DFT results

[r2SCAN+rVV10] P-6m2 WC (10-10)/P42/mnm TiO2 (100) interface (remark: this method failed a lab check: work of separation): work of separation W_sep = 0.696 J m⁻²
[r2SCAN shifted to the HSE06 gap] KPdCr2O8 [P-3]: computed optical absorption onset relative to E_g = 0.14 eV, photon energy at which the direct absorption coefficient reaches 10 μm⁻¹ = 1.87 eV, α_dir(589 nm) = 4.1 per μm, ideal PCE at 0.5 μm absorber thickness (direct transitions only) = 21.3 %
[HSE06] hcp nickel [P63/mmc], applied [1-100]–[11-20] shear of +1.5% (remark: doubtful: the cell isn't fully relaxed): electronic density of states near the Fermi level (within about 0.2 eV) = 0.360 states/eV per atom, near-E_F spin polarization = -40.70 %, maximum local spin moment = 0.989 μ_B, energy relative to the unstrained structure = 49.11 meV atom⁻¹, τ = 11.91 GPa [lab value: unstrained Ni (fcc, Fm-3m): ordered moment 0.6 μB (for Ni, 0 K, neutron diffraction)]
[r2SCAN+U] MoZrPaO6 [P-31c]: formation energy per atom = -3.18 eV atom⁻¹
[r²SCAN] Pd2SbTe3 [P-3m1]: g(E_F) = 0.48 per eV per atom
[r2SCAN+D4] pyrite-type SiO2 [Pa-3], at 6 GPa (remark: without LO-TO splitting): highest-frequency Γ mode without LO–TO splitting = 854 cm^-1 [lab value: SiO2 (rutile (stishovite), P42/mnm) at ambient pressure: highest zone-centre phonon 967 cm⁻¹ (Raman scattering)]
[MACE-MPA-0 (machine-learned potential)] MgHgSn2As4 [I-4]: formation energy per atom = -0.14 eV atom⁻¹
[LDA] Sn2Zn2SSe3 [R3m]: formation energy per atom = -0.42 eV atom⁻¹
[r2SCAN+D3(BJ)] KYO2 [P63/mmc], (11-20) surface, 6.9 Å film: specific surface energy = 1.31 J m⁻²
[r²SCAN] BeCd3S4 [I-42m]: volume V at room temperature = 22.24 Å³ per atom, ρ(300 K) = 4.43 g cm⁻³, static-lattice bulk modulus = 68 GPa
[r2SCAN+rVV10] cesium silver bismuth chloride double perovskite: Pugh ratio (K/G) = 2.67, v_l = 3.32 km/s, shear sound velocity = 1.66 km/s, mean sound speed = 1.86 km/s, Debye temperature (Θ_D) = 177 K, minimum lattice thermal conductivity = 0.38 W/(m·K)
[r²SCAN] La3ONS2 [C2/m]: vibrational Helmholtz free energy at 50 K = 40 meV atom⁻¹, vibrational Helmholtz free energy at 100 K = 37 meV atom⁻¹, vibrational Helmholtz free energy at 200 K = 21 meV atom⁻¹, vibrational Helmholtz free energy at 298 K = -4 meV atom⁻¹, vibrational Helmholtz free energy at 600 K = -124 meV atom⁻¹, vibrational Helmholtz free energy at 1000 K = -342 meV atom⁻¹
[r2SCAN+rVV10] Bi6PtNi2 [P-31m]: plasma frequency = 3.94 eV, root mean square (RMS) electron velocity on the Fermi surface = 5.68 ×10⁵ m/s, product of resistivity and mean free path = 19.3 ×10⁻¹⁶ Ω m², ω_p,min = 3.63 eV, largest principal plasma frequency = 4.52 eV, electrical resistivity times electron mean free path (ρ·λ) for transport along the best axis = 15.4 ×10⁻¹⁶ Ω m²
[r²SCAN] WFeLaO6 [Pc]: Curie–Weiss θ = -199 K
[r2SCAN+rVV10] Tb2CeRb3S6 [C2/m]: cell volume per atom = 28.0 Å³ per atom
[r²SCAN] rock-salt strontium oxide [Fm-3m]: Frohlich mass (hole) = 1.6 m0, Frohlich mass (electron) = 0.55 m0